PdCrO2 delafossite by r2SCAN → spin moment of chromium 2.34 μ_B; vs experiment: ordered moment 2.2 μB (delafossite, single crystal, for Cr, 2 K, single-crystal neutron diffraction)
B20 CrSi by revPBE+D3 → spin moment of chromium 0.00 μ_B
Ca3Cr2Si3O12 in #230 by BLYP → spin moment of chromium 2.42 μ_B
ZnCr2O4 in Fd-3m by HSEsol → spin moment of chromium 2.42 μ_B
CrOCl in #59 by vdW-DF-cx → spin moment of chromium 2.34 μ_B